Experimental results

- K2ThN6O18 (P-3, 81 atoms per cell, 110 K, diffraction): cell volume (measured) 1065 Å³
- ZrBRh3 (Pm-3m, 5 atoms per cell, polycrystal): cell volume (measured) 68.62 Å³
- ErSeF (Pnma, Z = 12, diffraction): cell volume (measured) 758.3 Å³
- PrN (NaCl type, Fm-3m, Z = 4, structure type probable): cell volume (measured) 137.4 Å³
- KNdTe4 (P4/nbm, 12 atoms per cell, diffraction): cell volume (measured) 417.4 Å³
- Fe2W (λ, MgZn2 type, P63/mmc, Z = 4, annealed at 1000 C, X-ray diffraction): cell volume (measured) 149.5 Å³
- Mg(ScSe2)2 (Fd-3m, 56 atoms per cell, powder X-ray diffraction): cell volume (measured) 1378 Å³
- InH3I2O8 (P-1, 28 atoms per cell, 293 K, diffraction): cell volume (measured) 365.1 Å³
- Hf5Sn3 (P63/mcm, Z = 2, powder X-ray diffraction): cell volume (measured) 345.9 Å³
- ThOS (tetragonal, P4/nmm, 6 atoms per cell): cell volume (measured) 106 Å³
- InP (zinc blende, F-43m, Z = 4, powder XRD): cell volume (measured) 201.2 Å³
- SrPd2 (Fd-3m, 24 atoms per cell, diffraction): cell volume (measured) 479.3 Å³
- K4CdCl6 (R-3c, hexagonal axes, 66 atoms per cell, diffraction): cell volume (measured) 1875 Å³
- Ir2Sc (C15 Cu2Mg type, Fd-3m, 24 atoms per cell): cell volume (measured) 396.4 Å³
- Gd3Fe5O12 (Ia-3d, 160 atoms per cell, 296 K): cell volume (measured) 1940 Å³
- KIO3 (Pm-3m, Z = 1, diffraction): cell volume (measured) 89.25 Å³
- K2CrF6 (cubic, Fm-3m, Z = 4): cell volume (measured) 532.2 Å³
- Ba2BiDyO6 (ordered perovskite, Fm-3m, Z = 4): cell volume (measured) 632.3 Å³
- H2C3Br (Pbca, Z = 16, 295 K, diffraction): cell volume (measured) 1400 Å³
- Ba4PrMn3O12 (12R, R-3m, hexagonal axes, Z = 3): cell volume (measured) 830.7 Å³
- Na2SrMnV2O8 (P21/c, 56 atoms per cell, 293 K, diffraction): cell volume (measured) 744 Å³
- Cs2Te4O9 (I-42d, 120 atoms per cell): cell volume (measured) 2395 Å³
- Mn4N (perovskite, Pm-3m, 5 atoms per cell): cell volume (measured) 57.96 Å³
- Co2NbSn (L2_1, Fm-3m, Z = 4): cell volume (measured) 232.9 Å³